rock salt YN by DFT-PBEsol → mean atomic volume 14.3 Å^3/atom [measured: volume 14.65 Å³/atom (diffraction)]
zinc-blende CdTe [F-43m], -1.5% biaxial strain in the (001) plane by PET-OMAD-S (machine-learned potential) → mean atomic volume 33.9 Å^3/atom [measured: unstrained CdTe (F-43m): volume 34.01 Å³/atom (diffraction)]
CsAgO [Cmcm] by r2SCAN+rVV10 → mean atomic volume 28.9 Å^3/atom [measured: CsAgO (I4/m): volume 27.01 Å³/atom (diffraction)]
K2ZnF4 [I4/mmm] by SevenNet-l3i5 (machine-learned potential) → mean atomic volume 16.3 Å^3/atom [measured: volume 15.42 Å³/atom (diffraction)]